Computed values

According to PET-OMat-S (machine-learned potential), Sc3In2Al2N7 in R-3m has an elastic constant C44 of 116.6 GPa, a Poisson's ratio (Hill average) of 0.231, a longitudinal speed of sound in a polycrystal of 8.057 km/s, a transverse speed of sound in a polycrystal of 4.764 km/s and an elastic Debye temperature of 705.0 K.
At the PET-OMat-S (machine-learned potential) level, GaAsO<sub>4</sub> in I-4 shows a lowest optical phonon at the zone centre (negative if imaginary) of 138.7 cm⁻¹, a mean lattice thermal conductivity at 300 K of 10.53 W/(m K), a lattice thermal conductivity across the c axis at 300 K of 11.50 W/(m K), a lattice thermal conductivity along the c axis at 300 K of 8.597 W/(m K) and a mean lattice thermal conductivity at 300 K with a single isotope of each element of 10.57 W/(m K).
At the r²SCAN+rVV10 level, C16H16N2O2Pd in P21/c shows an energy above hull of 189 meV/atom, a cohesive energy of 5.00 eV/atom and a density of 1.89 g/cm³.
At the strained cells' stresses (r²SCAN) level, ZnH<sub>2</sub> in P4<sub>2</sub>/mnm (temperature: 300, bands: hse06, carriers: electrons, doping: 19) shows a longitudinal modulus, as AMSET was given it of 130 GPa.
At the PBEsol level, TaNiCu in P-6m2 shows a bulk modulus of 217 GPa.
At the r²SCAN+rVV10 with HSE06 band edges level, the ZrTe<sub>3</sub>(10-1)/cubic GaN(110) interface (remark: this method failed a lab check: a barrier's change between two metals on one substrate) shows an electron barrier of 1.24 eV and a hole barrier of 1.76 eV.
At the r²SCAN with HSE06 band edges level, the N<sub>S</sub> defect in Mg<sub>2</sub>ZnSe<sub>2</sub>S in Cmc2<sub>1</sub> (growth conditions most conducive to defect formation) (remark: further charges may be stable) shows a formation energy with Fermi level in mid gap of 1.54 eV.
At the r2SCAN level, HfMnGe in P-62m shows a bulk modulus of 125 GPa.
At the r2SCAN level, the BiCu<sub>2</sub>O<sub>4</sub> (211) surface in I4<sub>1</sub>/a (O-terminated, with BiO beneath, from the bulk band edges) shows a surface ionization energy of 5.48 eV.
According to HSE12, AgNiO<sub>2</sub> in C2/c has a largest spin moment on one atom of 1.000 μB. As measured, AgNiO2 (2H hexagonal, charge-ordered sqrt3 x sqrt3 cell, P6322) has an ordered moment of 1.522 μB (for Ni, 4 K, neutron powder diffraction).
At the r2SCAN level, Sr<sub>5</sub>AuIn<sub>4</sub> in P4/mmm shows an absorption of a small sphere in water (400 to 700 nm) of 33 μm²/μm³ and an absorption of a small sphere in water (700 to 1350 nm) of 6.4 μm²/μm³.
At the r²SCAN with HSE06's shift level, a-As<sub>27</sub>Si<sub>23</sub>Se<sub>50</sub> (remark: a learned potential made the glass) shows a refractive index at 1550 nm of 2.459.
At the r²SCAN+rVV10 level, LaRh(010) on top of cubic LaAlO<sub>3</sub>(110) shows a shortest distance across of 2.38 Å and an interface dipole of -0.556 eV.
At the HSE06 level, ordered Ba<sub>0.5</sub>Ca<sub>0.5</sub>S in P4/nmm shows a theoretical least direct gap of 3.04 eV and a theoretical band gap with spin-orbit coupling of 3.00 eV.
According to r²SCAN+rVV10 with HSE06 band edges, AgAlSe<sub>2</sub>(101) on AlP(100) has a valence offset (film less substrate) of -0.21 eV and a conduction offset (film less substrate) of -0.16 eV.
According to rev-vdW-DF2, Ta<sub>3</sub>Te<sub>2</sub> in I4/mmm has a depth of a free layer's highest filled level below the vacuum's of 3.91 eV, a step in the vacuum level across a free layer of 0.00 eV, a theoretical excess of a free layer's band gap over the crystal's of 0.00 eV and a net moment of a free layer of 0 μB per nm².